First-principles data

Calculations on rhombohedral ordered In₀.₂Ga₀.₈As₀.₄Sb₀.₆ (R3m) with DFT (r2SCAN) yield a density of states within about 0.2 eV of the Fermi level of 0.025 states/eV per atom.
Calculations on orthorhombic La₃Ni₂Cu₉ (Immm) with DFT (r2SCAN) yield a volume of 16.4 Å³/atom.
Calculations on orthorhombic SrRh (Cmcm) with DFT (r2SCAN) yield a permittivity at 633 nm (ε1) of 3.9 and a permittivity at 633 nm (ε2) of 21.
With DFT (r2SCAN), we obtain for CaFe2O4-type strontium indate (+1.6% biaxial strain in the (001) plane) a lattice constant a of 10.01 Å, a lattice constant b of 3.328 Å, a lattice constant c of 11.38 Å, a density of 6.679 g/cm³, a mean distance to the nearest neighbour of 2.227 Å and a shortest distance from Sr to its first shell of neighbours of 2.556 Å. Experimentally, SrIn2O4 (Pnma) has a = 9.809, b = 3.265, c = 11.449 Å (diffraction, on the paper's own axes).